DFT results

Calculations on Li7Pb2 (space group P-3m1) with r2SCAN meta-GGA yield an energy above hull of 0.0 meV/atom, a cohesive energy of 2.23 eV/atom, a states at Fermi level of 0.22 per eV per atom, an unenhanced Sommerfeld coefficient of 4.59 mJ/(mol K²), a density of 4.63 g/cm³ and a formation energy with spin-orbit coupling of -0.398 eV/atom. In experiments on Li7Pb2 (P321), the density is 4.6 g/cm³.
Calculations on monoclinic ZnSiP (space group Cm) with r2SCAN+rVV10 yield an energy above hull of 96 meV/atom, a cohesive energy of 3.52 eV/atom, a states at Fermi level of 0.03 per eV per atom, an unenhanced Sommerfeld coefficient of 0.21 mJ/(mol K²) and a density of 3.66 g/cm³.
With r2SCAN meta-GGA, we obtain for ScAu2Al (space group P63/mmc) an energy above hull of 9 meV/atom, a cohesive energy of 4.37 eV/atom, a states at Fermi level of 0.50 per eV per atom, an unenhanced Sommerfeld coefficient of 4.68 mJ/(mol K²), a density of 10.57 g/cm³ and a formation energy with spin-orbit coupling of -0.792 eV/atom. Experiment gives ScAu2Al (Fm-3m) a Sommerfeld coefficient of 10 mJ/(mol K²) (roughly, below about 0.9 K, from the heat capacity, on a polycrystal).
With r2SCAN meta-GGA, we obtain for monoclinic ZnRhMg2 (space group Pm) an energy above hull of 49 meV/atom, a cohesive energy of 2.96 eV/atom, a states at Fermi level of 0.30 per eV per atom, an unenhanced Sommerfeld coefficient of 2.88 mJ/(mol K²) and a density of 5.70 g/cm³.
With r2SCAN meta-GGA, we obtain for Pd6CuSb (space group C2/m) an energy above hull of 18 meV/atom, a cohesive energy of 4.13 eV/atom, a states at Fermi level of 0.41 per eV per atom, an unenhanced Sommerfeld coefficient of 7.68 mJ/(mol K²), a density of 11.28 g/cm³ and a formation energy with spin-orbit coupling of -0.244 eV/atom.
With r2SCAN meta-GGA, we obtain for tetragonal Cu2RhFe (space group I-4m2) an energy above hull of 89 meV/atom, a cohesive energy of 4.50 eV/atom, a states at Fermi level of 0.49 per eV per atom, an unenhanced Sommerfeld coefficient of 4.60 mJ/(mol K²) and a density of 9.59 g/cm³.
With r2SCAN meta-GGA, we obtain for Mg2Pd3Ga (space group Cmmm) an energy above hull of 6 meV/atom, a cohesive energy of 3.80 eV/atom, a states at Fermi level of 0.38 per eV per atom, an unenhanced Sommerfeld coefficient of 5.34 mJ/(mol K²) and a density of 7.94 g/cm³.
Calculations on tetragonal Cu2YbCa2O4Br2 (space group I4/mmm) with r2SCAN+rVV10 yield an energy above hull of 64 meV/atom, a cohesive energy of 4.88 eV/atom, a states at Fermi level of 0.58 per eV per atom, an unenhanced Sommerfeld coefficient of 15.2 mJ/(mol K²), a density of 5.82 g/cm³ and a formation energy with spin-orbit coupling of -2.217 eV/atom.
With r2SCAN meta-GGA, we obtain for monoclinic Ag2Cu3Pd4 (space group C2/m) an energy above hull of 57 meV/atom, a cohesive energy of 3.81 eV/atom, a states at Fermi level of 0.42 per eV per atom, an unenhanced Sommerfeld coefficient of 9.00 mJ/(mol K²) and a density of 10.7 g/cm³.
Calculations on YRuBN (space group P4/nmm) with r2SCAN meta-GGA yield an energy above hull of 47 meV/atom, a cohesive energy of 6.46 eV/atom, a states at Fermi level of 0.34 per eV per atom, an unenhanced Sommerfeld coefficient of 3.16 mJ/(mol K²) and a density of 7.07 g/cm³.
Calculations on monoclinic Zn5Ni2Sc4 (space group P2/m) with r2SCAN meta-GGA yield an energy above hull of 77 meV/atom, a cohesive energy of 3.35 eV/atom, a states at Fermi level of 0.57 per eV per atom, an unenhanced Sommerfeld coefficient of 14.9 mJ/(mol K²) and a density of 5.56 g/cm³.
With r2SCAN meta-GGA, we obtain for tetragonal Ni2LiP2 (space group I4/mmm) an energy above hull of 0.0 meV/atom, a cohesive energy of 4.18 eV/atom, a states at Fermi level of 0.48 per eV per atom, an unenhanced Sommerfeld coefficient of 5.65 mJ/(mol K²) and a density of 4.85 g/cm³.
Calculations on CrMnRuSb (space group F-43m) with r2SCAN meta-GGA yield an energy above hull of 84 meV/atom, a cohesive energy of 3.99 eV/atom, a states at Fermi level of 0.68 per eV per atom, an unenhanced Sommerfeld coefficient of 6.44 mJ/(mol K²), a density of 8.94 g/cm³ and a formation energy with spin-orbit coupling of -0.097 eV/atom.
Calculations on MnPt2Au6 (space group C2/m) with r2SCAN meta-GGA yield an energy above hull of 61 meV/atom, a cohesive energy of 4.04 eV/atom, a states at Fermi level of 0.28 per eV per atom, an unenhanced Sommerfeld coefficient of 6.03 mJ/(mol K²), a density of 17.98 g/cm³ and a formation energy with spin-orbit coupling of -0.138 eV/atom.
With r2SCAN meta-GGA, we obtain for CaGa3Ge (space group Cm) an energy above hull of 84 meV/atom, a cohesive energy of 3.23 eV/atom, a states at Fermi level of 0.23 per eV per atom, an unenhanced Sommerfeld coefficient of 2.75 mJ/(mol K²) and a density of 5.16 g/cm³.
With r2SCAN meta-GGA, we obtain for trigonal WTaTi (space group P3m1) an energy above hull of 42 meV/atom, a cohesive energy of 6.90 eV/atom, a states at Fermi level of 0.96 per eV per atom, an unenhanced Sommerfeld coefficient of 6.78 mJ/(mol K²), a density of 13.61 g/cm³ and a formation energy with spin-orbit coupling of -0.022 eV/atom.